DFT results

| Compound | Space group | Functional | Result | expt. |
|---|---|---|---|---|
| strontium pyroantimonate weberite | - | HSE | calculated Eg^dir 3.66 eV; calculated energy gap including spin-orbit interaction 3.34 eV; calculated minimum direct band gap with spin-orbit coupling 3.67 eV | band gap 4.0 eV (weberite) |
| AlKS4Sn | I-4 | HSE | calculated Eg^dir 4.07 eV; calculated energy gap including spin-orbit interaction 4.02 eV; calculated minimum direct band gap with spin-orbit coupling 4.06 eV | - |
| F6NaNpRb | P-31c | HSE | calculated Eg^dir 4.22 eV | - |
| Ag2Nb4O11 | Cc | r²SCAN | calculated Eg^dir 2.55 eV | Ag2Nb4O11 (R3c): smallest direct gap 3.3 eV (powder, UV-visible diffuse reflectance) |